DFT results

PtBaH₄ (I4/mcm)
functional: r²SCAN+rVV10
volume per atom: 14 Å3/atom

CdTe (cadmium telluride), +1.5% biaxial strain parallel to (001)
functional: LDA
volume per atom: 33 Å3/atom
expt.: unstrained CdTe (F-43m): volume 34.01 Å³/atom (diffraction)

CoNa₂Te₂ (Ibam)
functional: r²SCAN+rVV10
volume per atom: 27 Å3/atom

berndtite (tin(IV) sulfide) (P3̄m1), -3% biaxial strain parallel to (0001)
functional: PBE+D3(BJ)
volume per atom: 22 Å3/atom

Sc2Mn (I4/mcm)
functional: PBE
volume per atom: 20 Å3/atom

Hg₂TeS (P3₂21)
functional: r²SCAN+rVV10
volume per atom: 28 Å3/atom

Cs2Be2O3 (I213)
functional: HSE06
volume per atom: 19 Å3/atom

Cu₅Sr₄ (P2/m), spin-restricted
functional: r2SCAN
volume per atom: 28 Å3/atom

SnPtBa₃ (Pnma)
functional: r2SCAN
volume per atom: 42 Å3/atom

RhBa₂SbO₆ (Fm3̄m)
functional: r2SCAN
volume per atom: 13 Å3/atom

Cu3Au-type AuAg₃
functional: BLYP
volume per atom: 19 Å3/atom

ZnBeSe₂ (R3m), +1% biaxial strain parallel to (0001)
functional: PBEsol
volume per atom: 20 Å3/atom